Q: What does TASK give for ThRhP (F-43m)?
A: The calculated Eg (direct) is 1.413 eV.

Task: estimate the DFT-PBEsol result for the (010) surface of Cd3HgS3Se (No. 8) (10.4 Å film).
Answer: calculated Eg (direct) 1.323 eV

Q: What does PBEsol+D3(BJ) give for Li5NBr2 (No. 71)?
A: The calculated Eg (direct) is 2.336 eV.

In the lab, GaP (P63mc) shows a band gap of 2.19 eV (nanostructure, film, 10 K, photoluminescence excitation).
Q: What does MGGAC give for wurtzite gallium(III) phosphide (-2.25% biaxial strain in the (11-20) plane, other dimensions held)?
A: The calculated Eg (direct) is 2.329 eV.

Q: What does HSE06+D3 give for ScSiTe3 (No. 148)?
A: The calculated Eg (direct) is 1.789 eV.

Task: estimate the HISS+SOC result for rubidium hexachloroplumbate(IV) (No. 164) (on the lattice of Cs2PbCl6).
Answer: calculated Eg (direct) 3.420 eV

Task: estimate the DFT-HSE06 result for AlGaS2Te (No. 25) (+4.5% shear strain between [100] and [001]).
Answer: calculated Eg (direct) 3.268 eV, hole effective mass (harmonic mean over directions) 2.106 m_0, ΔE vs. the undeformed cell 3.713 meV atom⁻¹ and tangential stress 1.020 GPa

Q: What does DD-r2SCANH give for LaBiO2Se (No. 11)?
A: The calculated Eg (direct) is 3.786 eV.

Task: estimate the evGW0@r2SCAN result for InSiO3 (No. 162) (-3% uniaxial strain along [1-100]).
Answer: calculated Eg (direct) 4.737 eV

Q: What does GW (G0W0 from PBE) give for arsenous chloride (No. 148)?
A: The calculated Eg (direct) is 6.532 eV.

Task: estimate the HSE06+D3(BJ) result for AlSCl (P21/m).
Answer: calculated Eg (direct) 4.948 eV

Task: estimate the DSH result for MgB2SiN4 (No. 121).
Answer: calculated Eg (direct) 5.053 eV

Task: estimate the r2SCAN+D3(BJ)-ATM result for trifluorophosphine (No. 40) (at 0.5 GPa).
Answer: calculated Eg (direct) 6.295 eV

Task: estimate the DFT-HSE06 result for barium disulfide (No. 71) (+1.2% biaxial strain in the (010) plane).
Answer: calculated Eg (direct) 2.491 eV, ΔE vs. the undeformed cell 1.425 meV atom⁻¹ and ⟨σ∥⟩ (tension positive) 0.682 GPa

Task: estimate the DD-r2SCANH result for HgCN2 (P21/c) (-1.5% biaxial strain in the (001) plane, other dimensions held).
Answer: calculated Eg (direct) 3.677 eV and median energy of optical transitions 8.272 eV